[r²SCAN] TcP3 (space group Pnma): formation energy = -0.53 eV/atom
[r²SCAN] Hf6WBi2 (space group P-62m): formation energy = -0.10 eV/atom
[r²SCAN+U+rVV10] CsYCoBr6 (space group C2): electron mass (along b) = 22 m_e, electron mass (at 2° from a) = 29 m_e
[PBEsol] YTaAs (space group I4/mmm), +0.75% isotropic strain within the (001) plane: lowest optical phonon at the zone centre (negative if imaginary) = 119.3 cm⁻¹
[r²SCAN with spin–orbit coupling] RbSrPO4 (space group Pnma), free holes: Seebeck coefficient at 900 K (doping 1e+18 per cm³) = 841 μV/K, Seebeck coefficient at 900 K (doping 1e+19 per cm³) = 643 μV/K, Seebeck coefficient at 900 K (doping 1e+20 per cm³) = 445 μV/K, Seebeck coefficient at 900 K (doping 1e+21 per cm³) = 249 μV/K
[PBEsol] Ti2NbMo3N6 (space group R3): lowest optical phonon at the zone centre (negative if imaginary) = 172.8 cm⁻¹, resistivity from phonons at 300 K (in the basal plane) = 20.63 μΩ cm, resistivity from phonons at 300 K (along c) = 59.72 μΩ cm, electron-phonon coupling constant λ = 0.457, electrons' mean free path at 300 K = 5.598 nm
[PBEsol] Y4PSb3 (space group Cmmm): volume = 26.9 Å³/atom
[r²SCAN] Y4CoGa12 (space group Im-3m): mean Bader charge (Y) = 1.53 e, mean Bader charge (Co) = -0.47 e, mean Bader charge (Ga) = -0.47 e
[r²SCAN+rVV10] Li2AgSbSe4 (space group I-4): field gradient Vzz (Ag) = -1.42 ×10²¹ V/m², field gradient's asymmetry (Ag) = 0.00, field gradient Vzz (Sb) = 1.16 ×10²¹ V/m², field gradient's asymmetry (Sb) = 0.00, quadrupole coupling size (Sb) = 15.3 MHz, highest NQR line (Sb) = 4.58 MHz
[r²SCAN+rVV10 shifted to the HSE06 gap] ZnIn2Se2S2 (space group P1): refractive index at 589 nm (at 58° from c) = 2.67, refractive index at 589 nm (at 6° from a) = 2.71, refractive index at 589 nm (at 31° from b) = 2.77
[HSEsol] RuCo5Al6 (space group C2/m), Ir replacing Co (site 1 of 3), 1/15 substitution: density of states within about 0.4 eV of the Fermi level = 0.132 states/eV per atom
[BEEF-vdW] La2HfRh4Pb3 (space group P-4m2): formation energy = -0.44 eV/atom
[r²SCAN] PbCdSn2S4 (space group I4/mmm): formation energy = -0.52 eV/atom
[r²SCAN] Ba2CaB2Se6 (space group C2/m): formation energy = -1.37 eV/atom
[PET-OMat-S (machine-learned potential)] CoNi8 (space group I4/mmm): shear modulus (Hill average) = 97.93 GPa, Young's modulus (Hill average) = 252.8 GPa, elastic constant C11 = 358.2 GPa, elastic constant C12 = 86.07 GPa, elastic constant C13 = 159.9 GPa, elastic constant C33 = 281.1 GPa
[r²SCAN+rVV10] Cu(O2)F (space group C2221), calculated at 600 K: cubic forces at classical thermal displacements percent of harmonic = 23, four phonon percent of heat carrying phonons scattering = 18, tunnelling percent of conductivity = 10
[r²SCAN+U] ScZrMoO6 (space group P42nm), calculated at 600 K: frequency below which heat is carried (50%) = 88 cm-1, frequency below which heat is carried (90%) = 251 cm-1
[r²SCAN] Ag4Au3Zn (space group Immm): reflectance (450 nm) = 65 %, reflectance (550 nm) = 88 %, reflectance (633 nm) = 93 %, reflectance (650 nm) = 93 %
[EAM (force field)] Pt2PdAl (space group P4/mbm) (remark: doubtful): shear modulus (Hill average) = 58.69 GPa, Young's modulus (Hill average) = 162.2 GPa, elastic constant C11 = 285.4 GPa, elastic constant C12 = 202.5 GPa, elastic constant C13 = 202.6 GPa, elastic constant C33 = 278.5 GPa
[r²SCAN+rVV10] 2D heterostructure palladium diselenide/MoTeS: binding energy = 16.29 meV/Å², spacing = 3.212 Å, interface dipole = -0.101 eV
[PET-OMATPES (a learned potential that was trained on r²SCAN), at its own relaxed structure and not DFT's] ilmenite-type NiTiO3: formation energy = -2.44 eV/atom [experimental value: formation enthalpy = -1202 kJ/mol (298 K, Kubaschewski's thermochemical tables)]
[r²SCAN] B5P3AsSb (space group R3m), [1-100], [0001] shear strain component = +5.4%: mean distance to the nearest neighbour = 1.994 Å, shortest distance from P to its first shell of neighbours = 1.920 Å, longest distance from P to its first shell of neighbours = 2.064 Å
[r²SCAN0] stannite-type Cu2HgSnSe4, Hf replacing Sn, 1/4 substitution: computed widest gap near the Fermi level = 1.419 eV, computed gap between filled and empty levels = 1.419 eV [experimental value: undoped Cu2HgSnSe4 (stannite, I-42m): band gap = 0.17 eV (300 K, direct)]
[r²SCAN] K4U5O15(TeO3)2 (space group P-1): shear modulus = 26 GPa, Young's modulus = 63 GPa